{"compound": "chalcopyrite AIS", "space_group": "I-42d, #122", "measured": "volume = 24.16 Å³/atom (diffraction)", "method": "GGA-PBE", "mean atomic volume [Å³ per atom]": 25}
{"compound": "orthorhombic Ra2ScRh3", "space_group": "Immm, #71", "method": "r²SCAN", "theoretical density [g/cc]": 7.97, "E_coh [eV per atom]": 4.15, "DOS at E_F [per eV per atom]": 0.615}
{"compound": "TiSiO4", "space_group": "F-43m", "method": "MACE-MPA-0 (machine-learned potential)", "min. optical phonon freq. at Γ (imag. as negative) [1/cm]": -58.03}
{"compound": "α-BaZr(PO4)2", "space_group": "C2/m", "method": "GW (G0W0@r2SCAN)", "calculated bandgap energy [eV]": 7.5}